First-principles data

tetragonal Ag$_{2}$MnPbSe$_{4}$ (space group I-42m) by HSE06 => min. optical phonon freq. at Γ (imag. as negative) 34.87 1/cm
β-(Al$_{0.75}$Ga$_{0.25}$)$_{2}$O$_{3}$/β-Ga$_{2}$O$_{3}$ heterojunction, coherently strained to (010)-oriented β-Al$_{0.5}$Ga$_{1.5}$O$_{3}$ by a dielectric-dependent hybrid+SOC (remark: this method failed a lab check: barrier for holes) => barrier height for holes going from β-(Al0.75Ga0.25)2O3 to β-Ga2O3 -0.135 eV
R-3m KYS2(0001) on P-6m2 InSe(0001) by r2SCAN+rVV10 with HSE06 band edges => barrier height for holes going from KYS$_{2}$ to InSe 1.10 eV, barrier height for electrons going from InSe to KYS$_{2}$ 3.25 eV
Na6Be8O11 (space group P-1) by r2SCAN => electron effective mass m* 0.59 m_0
orthorhombic Rb$_{2}$CrI$_{2}$Cl$_{2}$ (space group Cmce) by r2SCAN+U+rVV10 => magnitude of C$_{Q}$(Cr) 15.0 MHz, highest-frequency Cr NQR line 7.58 MHz, zz component of the I electric-field-gradient tensor in its principal axis system 24.2 ×10²¹ V/m², quadrupole asymmetry parameter for iodine 0.15, magnitude of C$_{Q}$(I) 403 MHz, highest-frequency I NQR line 120 MHz
orthorhombic LaPtGa$_{2}$Al (space group Imm2) by r2SCAN => elastic modulus c$_{11}$ 153 GPa, elastic modulus c$_{12}$ 50.4 GPa, elastic modulus c$_{13}$ 75.4 GPa, elastic modulus c$_{22}$ 161 GPa, elastic modulus c$_{23}$ 82.3 GPa, elastic modulus c$_{33}$ 160 GPa
KAsF6 (space group R-3), holes by HSE06+SOC (remark: The holes are so heavy that they may hop rather than move in bands, which the calculation assumes) => thermopower at 300 K for a doping level of 1e+18 cm⁻³ 782 μV K⁻¹, thermopower at 300 K for a doping level of 1e+19 cm⁻³ 584 μV K⁻¹, thermopower at 300 K for a doping level of 1e+20 cm⁻³ 387 μV K⁻¹, thermopower at 300 K for a doping level of 1e+21 cm⁻³ 197 μV K⁻¹
tetragonal Ba$_{2}$Mg$_{4}$SnGe$_{3}$ (space group P-4m2), 119Sn Mössbauer spectrum by r2SCAN => isomer shift (IS) at the Sn site relative to CaSnO$_{3}$ or SnO$_{2}$ 2.17 mm/s, Mössbauer quadrupole splitting of tin 2.26 mm/s, zz component of the Sn electric-field-gradient tensor in its principal axis system -27.3 ×10²¹ V/m², quadrupole asymmetry parameter for tin 0.00
Pd3Ag (space group Pm-3m), (111) surface, 6.8 Å film by r2SCAN+SOC (remark: doubtful) => DOS near E$_{F}$ (about ±0.2 eV) 1.324 states/eV per atom
Sr2Pt (space group C2/m) by r2SCAN+rVV10 => ε$_{2}$ at 0.5 eV excluding the intraband (Drude) term 42, ε$_{2}$ at 0.75 eV excluding the intraband (Drude) term 32, ε$_{2}$ at 1 eV excluding the intraband (Drude) term 24, ε$_{2}$ at 1.25 eV excluding the intraband (Drude) term 17, ε$_{2}$ at 1.5 eV excluding the intraband (Drude) term 13, ε$_{2}$ at 2 eV excluding the intraband (Drude) term 7.7
tetragonal BaCu$_{4}$Se$_{4}$ (space group I4/m) by r2SCAN => σ$_{abs}$/V for a small spherical nanoparticle in water at λ = 400–700 nm 6.9 μm²/μm³, σ$_{abs}$/V for a small spherical nanoparticle in water at λ = 700–1350 nm 19 μm²/μm³
Cu3AsSe4 (space group P-43m) by LDA (remark: doubtful: it includes the strain energy of another functional's geometry) => heat of formation -0.1 eV/atom [experimental value: Cu3AsSe4 (I-42m): formation enthalpy = -150 kJ/mol (at 298 K, by electromotive force measurements)]
tetragonal YTaO$_{4}$ (space group I-4m2) by LDA => bulk modulus K 181 GPa
monoclinic Sn$_{2}$SbO$_{6}$ (space group C2/c) by r2SCAN+rVV10 => heat of formation -1.7 eV/atom
tetragonal ZrIr$_{4}$Zn$_{2}$Ge (space group P4/mmm) by r2SCAN => magnitude of C$_{Q}$(Ge) 2.74 MHz, highest-frequency Ge NQR line 0.457 MHz
CoP$_{3}$ skutterudite by PET-OMat, Reuss's bound at 300 K, on a structure that the potential relaxed and DFT didn't => bulk modulus K 146 GPa [experimental value: bulk modulus = 152 GPa (skutterudite)]
rhombohedral La$_{2}$Mn$_{2}$Ni$_{15}$ (space group R-3m) by r2SCAN => atomic volume 13 Å³ per atom
zinc-blende AlAs (space group F-43m), Te on As's site next to a vacancy of Al by r2SCAN => donor level (+/0) above E$_{v}$ 0.12 eV, acceptor ionization energy (0/-) 0.57 eV, double acceptor level (-/2-) above E$_{v}$ 0.90 eV
Ba2RhSbN (space group P4/mmm) by r2SCAN+rVV10 => ε$_{2}$ at 3 eV excluding the intraband (Drude) term 8.0, ε$_{2}$ at 5 eV excluding the intraband (Drude) term 5.3
tetragonal AlSbSiO$_{6}$ (space group P4$_{2}$nm) by r2SCAN+rVV10 => computed smallest direct gap 3.53 eV
tetragonal SrMgAu$_{2}$Zn (space group I-4m2) by r2SCAN => zz component of the Sr electric-field-gradient tensor in its principal axis system 3.82 ×10²¹ V/m², quadrupole asymmetry parameter for strontium 0.00, magnitude of C$_{Q}$(Sr) 28.1 MHz, highest-frequency Sr NQR line 4.69 MHz, zz component of the Mg electric-field-gradient tensor in its principal axis system -0.17 ×10²¹ V/m², quadrupole asymmetry parameter for magnesium 0.00
tetragonal YInWO$_{6}$ (space group P4$_{2}$nm) by r2SCAN => r2SCAN gap without SOC 2.84 eV
CaAs2O6 (space group P-31m), Mo on As's site, in the growth that favours it most by r2SCAN with HSE06 band edges => defect formation energy with E$_{F}$ halfway between the VBM and CBM 1.26 eV
orthorhombic BaPd$_{2}$Ga$_{5}$ (space group Immm) by r2SCAN => N(E$_{F}$) 0.29 per eV per atom
monoclinic MnInCl$_{3}$ (space group C2/m) by r2SCAN+U+rVV10 => E$_{hull}$ 31 meV atom⁻¹, density ρ 3.29 g cm⁻³
tetragonal Sc$_{2}$Co (space group I4/mcm) by r2SCAN => L* 78, color coordinate a* 0.00, b* coordinate in CIELAB colour space 3, CIELAB chroma C* 3
triclinic C$_{16}$H$_{22}$CuN$_{4}$O$_{10}$ (space group P-1) by r2SCAN+rVV10 => zz component of the Cu electric-field-gradient tensor in its principal axis system -11.0 ×10²¹ V/m², quadrupole asymmetry parameter for copper 0.20, magnitude of C$_{Q}$(Cu) 58.7 MHz, highest-frequency Cu NQR line 29.5 MHz
tetragonal DyBi$_{2}$O$_{4}$Cl (space group P4/mmm) by r2SCAN+SOC => σ$_{aa}$/τ at zero doping and T = 900 K 0.00023 ×10¹⁸ per Ω m s, ratio of c-axis electrical conductivity to relaxation time at 900 K without doping 0.00013 ×10¹⁸ per Ω m s
trigonal Al$_{6}$As$_{5}$N (space group P31m) by PET-OMat-S+D3(BJ) (machine-learned potential) => VRH shear modulus G 43.40 GPa, isotropic Young's modulus in the Voigt–Reuss–Hill (VRH) scheme 111.3 GPa, largest normal-mode wavenumber at the simulation cell's Brillouin-zone center 594.6 1/cm, ΔH$_{mix}$ relative to AlN (P63mc) and AlAs (P63mc) 87.16 meV atom⁻¹, ν$_{H}$ 0.282, Vickers hardness H$_{V}$ from an empirical formula 6.554 GPa
trigonal BaCaCu$_{2}$Zn$_{2}$ (space group P-3m1) by r2SCAN (remark: metallic, and in good metals electrons carry most of the heat) => bulk-to-shear modulus ratio 4.55, P-wave velocity V$_{P}$ 3.25 km s⁻¹, v$_{t}$ 1.34 km s⁻¹, average sound velocity 1.52 km s⁻¹, Debye temperature T$_{D}$ 158 K, theoretical minimum κ$_{L}$ 0.41 W/mK
hexagonal Ti$_{4}$SnSiN$_{2}$ (space group P-6m2) by r2SCAN+SOC => DOS near E$_{F}$ (about ±0.2 eV) 0.543 states/eV per atom
tetragonal MoCrIr$_{2}$ (space group P4/mmm) by r2SCAN => N_4d(E$_{F}$) of Mo in states/(eV·Mo atom) 0.74, N_3d(E$_{F}$) of Cr in states/(eV·Cr atom) 0.69, N_5d(E$_{F}$) of Ir in states/(eV·Ir atom) 0.51